Calculated properties

α-VIr (Cmmm) / revPBE / volume per atom 14.0 Å3/atom; vs experiment: volume = 13.67 Å³/atom (diffraction)
CdHgSe2 (Cm) / HSE / volume per atom 29.3 Å3/atom
Ag2HgGeTeS3 (Cm) / r2SCAN+rVV10 / volume per atom 24.4 Å3/atom
Na2PbGeBr6 (R3) / r2SCAN+rVV10 / volume per atom 30.7 Å3/atom
C14H4S12 (P-1), +2.4% biaxial strain in the (010) plane / PET-OMat-S+D3(BJ) (machine-learned potential) / volume per atom 15.3 Å3/atom; vs experiment: unstrained C14H4S12 (P-1): volume = 15.67 Å³/atom (292 K, diffraction)
MgCd2SeTe2 (P3m1) / DFT-LDA / volume per atom 30.6 Å3/atom
CrAgTe4 (P2/m) / MACE-MPA-0 (machine-learned potential) / volume per atom 28.8 Å3/atom
Zn3SSe2 (P3m1) / r²SCAN / volume per atom 21.7 Å3/atom
NbSiO4 (I41/amd) / HSE / volume per atom 10.6 Å3/atom
Sc6Co2Bi (Immm) / r²SCAN / volume per atom 20.7 Å3/atom
MnAl3N4 (Pm) / r²SCAN / volume per atom 10.7 Å3/atom
tetragonal yttrium oxide fluoride (P4/nmm) / SCAN+rVV10 / volume per atom 13.2 Å3/atom; vs experiment: YOF (R-3m): volume = 13.10 Å³/atom (diffraction)
Sr8Ca7CrO16 (P-1) / r2SCAN0 / volume per atom 15.2 Å3/atom
EuCoAs2 (Cmcm) / r²SCAN / volume per atom 18.9 Å3/atom
Sr8Ga7 (P213) / r²SCAN / volume per atom 32.1 Å3/atom; vs experiment: volume = 32.43 Å³/atom (diffraction)
CsCdSbP2 (C2/m) / GGA-PBEsol / volume per atom 29.5 Å3/atom